compound	space group	functional	a-axis lattice thermal conductivity at 300 K (r2SCAN, phonon BTE) [W/m-K]	b-axis lattice thermal conductivity at 300 K from the Boltzmann transport equation with r2SCAN [W/m-K]	lattice thermal conductivity along the c axis at 300 K (BTE, r2SCAN) [W/m-K]	MFP below which phonons contribute 50% of κ_lat at 300 K (r²SCAN, BTE) [nm]	direction-averaged phonon thermal conductivity of the isotopically pure crystal at 300 K from the Boltzmann transport equation with r2SCAN [W/m-K]	r2SCAN BTE 4ph share of heat-carrying phonon scattering at T = 300 K [%]	expt.
Li2BaSiS4	I-42m	r2SCAN meta-GGA	3.28	3.28	2.97	32.6	3.21	5.9	-
KNaAl2Sb8	P21/m	r2SCAN+rVV10	0.49	1.95	0.50	11.2	0.99	18.2	-
antifluorite Mg2Ge	-	r2SCAN meta-GGA	10.12	10.12	10.12	14.6	10.84	8.0	thermal conductivity = 6.6 W/(m K) (300 K), thermal conductivity = 0.1 W/(cm K), or 10 W/(m K) (298 K, modulated Angström method)
Y3AlSe6	Cmc21	r2SCAN+rVV10	2.70	2.00	2.76	43.7	2.51	4.4	-
orthorhombic BaNb2O6	C2221	r2SCAN meta-GGA	2.31	1.81	1.79	16.4	1.97	10.4	-
CdInAsS	R3m	r2SCAN+rVV10	12.71	12.71	12.68	174.0	12.96	30.0	-
ordered Mg0.5Zn0.5Te0.5Se0.5	R3m	r2SCAN+rVV10	15.03	15.03	11.01	111.3	14.35	15.4	-
CsInWO4BrCl	Cmce	r2SCAN meta-GGA	0.88	0.85	0.30	2.1	0.68	30.7	-
Suzuki-type Na6MgCl8	-	r2SCAN meta-GGA	1.62	1.62	1.62	8.2	1.63	14.3	-
MgZrO3	R3c	r2SCAN meta-GGA	10.27	10.27	11.26	50.5	10.75	3.3	-
Ba3AlP3	Cmce	r2SCAN meta-GGA	1.30	1.44	1.54	37.3	1.43	7.3	-
MgHg2Te3	Cc	r2SCAN+rVV10	0.43	0.40	0.50	21.2	0.44	36.3	-
CaCd2Se3	Imm2	r2SCAN+rVV10	2.92	1.71	1.61	19.5	2.10	21.8	-